Hf5K4O12 (space group P-3m1) by r²SCAN → formation energy -3.2 eV/atom
Ga2AuMgLa (space group Imm2) by r²SCAN → 44 component of the elastic stiffness tensor in Voigt notation 50.5 GPa, 55 component of the elastic stiffness tensor in Voigt notation 42.6 GPa, 66 component of the elastic stiffness tensor in Voigt notation 42.5 GPa
YSeO3F (space group P2_1/c), at 600 K by r²SCAN → cubic-to-harmonic force ratio in percent at classical thermal displacements 21, percent of heat-carrying phonon scattering due to four-phonon processes 13, off-diagonal contribution to lattice thermal conductivity in percent 29
TiK2O3 (space group Cmcm), chlorine incorporated on the oxygen sublattice (Cl_O), site 4c at 0 0.84 0.25 by r2SCAN with HSE06 band edges → number of unpaired electrons (q = +1) 0.00, number of unpaired electrons (q = 0) 1, number of unpaired electrons (q = -1) 0.00
LiCdPSe4 (space group I-4) by r2SCAN+rVV10 → E above hull 49 meV per atom, cohesive energy 3.04 eV/atom, ρ 4.19 g cm⁻³
Ga2Pt9Cr (space group P4/mmm) by r2SCAN + spin-orbit coupling → Cr orbital moment for magnetization along the c axis 0.099 μ_B
Mo2WBe3N6 (space group Cm) by r²SCAN → volume 9 Å³ per atom
In3Pt2NiLa3 (space group P-62m) by r²SCAN → first-neighbor distance r(Ni–In) 2.73 Å, first-neighbor distance r(Pt–In) 3.04 Å, first-neighbor distance r(La–Pt) 3.09 Å
Sr2Cu3O5 (space group Immm) by r2SCAN+U → formation energy -1.7 eV/atom
ZnCd2MgTe4 (space group I-4) by r2SCAN+rVV10, at 300 K with vibrations → equilibrium volume at room temperature (r2SCAN + phonons) 32.75 Å³ per atom
C4H4Ag2O4S (space group P2_1/c) by HSE → computed E_g (direct) 4.07 eV, computed E_gap with SO coupling 3.83 eV
FeBi2CaO6 (space group R3) by r2SCAN+U and HSE06 → highest polar longitudinal optical phonon frequency 565 cm⁻¹
WCrLa3O6S3 (space group P6_3/m), at 600 K by r²SCAN → lattice thermal conductivity κ_L 1.9 W/(m K), isotopically pure lattice thermal conductivity 1.9 W/(m K), lattice contribution to the thermal conductivity with 100 nm grains 1.6 W/(m K), lattice thermal diffusivity α_L 0.74 mm²/s, constant-volume heat capacity 2.56 MJ/(m³ K), heat-capacity-weighted relative anharmonic linewidth (% of phonon frequency) 4.1
ThSrAs2 (space group Fd-3m), temperature: 300, grain: 50 by Boltzmann equation in PET-MAD, on a structure that the potential relaxed and DFT didn't → κ_l,avg (grain size 50 nm, 300 K, MLIP-BTE) 1.83 W/(m K)
VHfF6 (space group Fm-3m) by GW (G0W0 from r2SCAN) → computed bandgap energy 4.8 eV
Cu2MgSiS4 (space group Pmn2_1), +1% biaxial strain in the (001) plane by r²SCAN → volume 19 Å³ per atom [measured: unstrained Cu2MgSiS4 (Pmn21): volume = 18.83 Å³/atom (293 K, diffraction)]
ordered Ta1.5Nb2.5Au (space group Amm2) by HSE → formation energy -0.1 eV/atom
Rh4Mo (space group I4/m), (110) facet, 12.8 Å film by optB86b-vdW → WF 4.8 eV
Ag3F4 (space group R-3m) by r2SCAN+rVV10 → J_s 0.12 T, spin polarization of the density of states at the Fermi level -96 %
In3Pd4Mg (space group I4/mmm) by r²SCAN → mean atoms-in-molecules (AIM) basin volume for Mg 5.7 Å3, mean atoms-in-molecules (AIM) basin volume for Pd 20.2 Å3, mean atoms-in-molecules (AIM) basin volume for In 16.6 Å3
CrO3 (space group Amm2) by r2SCAN+rVV10 → effective hole mass parallel to b 1.1 m_e, m_h* along c 2.6 m_e, hole mass along the a-axis 20 m_e
Ga2Ni2Mg (space group P4/mbm) by r²SCAN → magnesium electric field gradient (V_zz) 0.56 ×10²¹ V/m², asymmetry parameter η of the Mg EFG tensor 0.00, absolute value of the nuclear quadrupole coupling constant of magnesium 2.72 MHz, highest NQR transition frequency for Mg 0.815 MHz, nickel electric field gradient (V_zz) -2.81 ×10²¹ V/m², asymmetry parameter η of the Ni EFG tensor 0.60
CaTl2RbCl5 (space group Immm) by r2SCAN+rVV10 → mean atoms-in-molecules (AIM) basin volume for Rb 31.6 Å3, mean atoms-in-molecules (AIM) basin volume for Tl 33.0 Å3, mean atoms-in-molecules (AIM) basin volume for Ca 12.3 Å3, mean atoms-in-molecules (AIM) basin volume for Cl 34.1 Å3
InK2RbBr4 (space group P2/m) by r2SCAN+rVV10 → density-of-states mass of conduction electrons 0.68 m_e, N_c at room temperature 1.4e+19 per cm³, energy separation between the two lowest conduction bands 0.75 eV, hole effective mass m_p* 4.3 m_e, density of states effective mass of holes 9.7 m_e, valence band effective density of states N_v at room temperature 7.5e+20 per cm³
Ga3PtRu2Sc3 (space group P-62m) by r²SCAN → unscreened free-carrier plasma energy ħω_p 3.64 eV, lowest bare plasma energy over all polarisations 2.77 eV, first (lowest) plasmon energy 12.68 eV, fraction of incident sunlight absorbed by an opaque specimen 40 %, T_vis of a 10 nm film 24 %, hyperbolic bandwidth 0.00 eV
PtSnZrS6 (space group P3m1) by LDA → m_h* (harmonic average over directions) 1.331 m_e
PtAg2Sr (space group Cmcm) by PET-OMat-S (machine-learned potential) → volume 23 Å³ per atom
CuGeON (space group Pmc21) by r²SCAN → highest polar longitudinal optical phonon frequency 951 cm⁻¹
stannite-type SnHgCu2Te4, isolated Mn solute atom by r2SCAN+rVV10 (remark: it replaces Hg) → enthalpy of solution at saturation 0.19 eV, relaxation volume ΔV_rel -6.9 Å³ per solute atom, magnetic moment of the solute atom 4.3 μ_B
Al8Mn4Yb (space group I4/mmm) by r²SCAN → DOS(E_F) (with SOC) 0.77 per eV per atom
C6H2Cl3NO2 (space group P-1) by r2SCAN+rVV10 → mean atoms-in-molecules (AIM) basin volume for C 9.4 Å3, mean atoms-in-molecules (AIM) basin volume for H 5.3 Å3, mean atoms-in-molecules (AIM) basin volume for O 16.4 Å3, mean atoms-in-molecules (AIM) basin volume for N 6.9 Å3, mean atoms-in-molecules (AIM) basin volume for Cl 28.5 Å3
Y3Zn2Al3 (space group Cmcm) by r²SCAN → zinc electric field gradient (V_zz) 2.78 ×10²¹ V/m², asymmetry parameter η of the Zn EFG tensor 0.13, absolute value of the nuclear quadrupole coupling constant of zinc 8.21 MHz, highest NQR transition frequency for Zn 2.45 MHz